triclinic MnGa$_2$TeSe$_3$ [P1] | r²SCAN+rVV10 | nearest-neighbour Ga–Se distance: 2.42 Å | nearest-neighbour Mn–Se distance: 2.53 Å | nearest-neighbour Ga–Te distance: 2.60 Å
monoclinic BeHgS$_2$ [Cm], +0.75% biaxial strain parallel to (001) | r2SCAN meta-GGA | wavenumber of the lowest-lying optical phonon at the Brillouin zone centre (negative if imaginary): 22.79 cm⁻¹ | mean electronic dielectric constant ε$_∞$: 6.693 | directionally averaged long-wavelength refractive index: 2.587
triclinic C$_{10}$H$_{12}$N$_2$O$_8$S$_2$ [P-1] | rVV10 | cell volume per atom: 10.3 Å³/atom [lab value: volume 10.53 Å³/atom (diffraction)]
trigonal LaMgNi$_2$Ge$_2$ [P-3m1] | r2SCAN meta-GGA | mean La Bader volume: 23.0 Å3 | mean Mg Bader volume: 5.2 Å3 | mean Ni Bader volume: 16.7 Å3 | mean Ge Bader volume: 22.1 Å3
orthorhombic Mn$_3$FeP$_2$ [Pmc2$_1$] | r2SCAN meta-GGA | volume dependence of the magnetic moment, ∂ln m/∂ln V: 1.09 | hydrostatic bulk modulus: 135 GPa
beta-moly disilicide | HSE06 hybrid DFT | ε$_∞$: 23.1 | optical index n: 4.81 | birefringence Δn: 0.279 | reflectivity below the band gap: 0.430 | optical polarizability: 8.39 Å³ per formula unit [lab value: MoSi2 (C11b, I4/mmm): refractive index 4.778 (single crystal, at 1239.8 nm, in the basal plane, ellipsometry)]
Ca2ZnSSe2 [Cmc21] | DFT (PBEsol) | bulk modulus: 45 GPa
tetragonal Ba$_3$EuTi$_4$O$_{10}$ [I4/mmm] | HSE06 hybrid DFT | calculated VBM–CBM gap: 0.00 eV
rhombohedral CrHf$_3$Se$_6$ [R-3] | r2SCAN meta-GGA | PDOS(E$_F$) of chromium 3d orbitals per eV per atom of Cr: 0.33 | PDOS(E$_F$) of hafnium 5d orbitals per eV per atom of Hf: 0.61 | PDOS(E$_F$) of selenium 4p orbitals per eV per atom of Se: 0.084
triclinic CdCON$_2$H$_4$Cl$_2$ [P-1], substitutional S on the Cl site, Wyck. 2i, x/a = 0.19, y/b = 0.69, z/c = 0.99 | r²SCAN+rVV10 with HSE06 band edges | zero-phonon line energy E$_{ZPL}$ for capture of an electron by the defect with charge 0: 3.60 eV | reorganisation energy λ for electron capture by a centre of charge 0: 0.86 eV | mean energy of the phonons coupled to electron capture by a center of charge 0: 51 meV | HR factor S, lower limit (e⁻ capture, charge state 0): 16.7 | classical barrier for nonradiative electron capture in the 0 charge state: 2.20 eV | peak photon energy emitted if electron capture by the 0 charge state is radiative: 2.74 eV
ZrNbC2 [P4/mmm] | r2SCAN meta-GGA | cell volume per atom: 12.1 Å³/atom
cubic Y$_3$CBi [Pm-3m] | r2SCAN meta-GGA | density of states at the Fermi level with spin-orbit coupling: 0.59 per eV per atom
BaPtAuAs2 [P4/nmm] | r2SCAN meta-GGA | reflectance dip wavelength: 610 nm | R$_{min}$ at the reflectivity dip: 40 %
monoclinic Sr$_2$NbMoO$_6$ [P2$_1$/c] | r²SCAN+U | electron effective mass along the b axis: 0.51 m0 | m$_e$* along a: 0.57 m0
trigonal Sb$_3$SeBr$_4$Cl$_3$ [P3m1] | r²SCAN+rVV10 | calculated electronic band gap of a single layer: 2.09 eV | calculated minimum direct band gap of the monolayer: 2.53 eV | calculated SOC-included band gap E$_g$ of the monolayer: 1.94 eV
orthorhombic NiP$_3$O$_9$ [Pccn] | HSE06 hybrid DFT | magnitude of the largest Ni magnetic moment within atomic spheres: 0.97 Bohr magnetons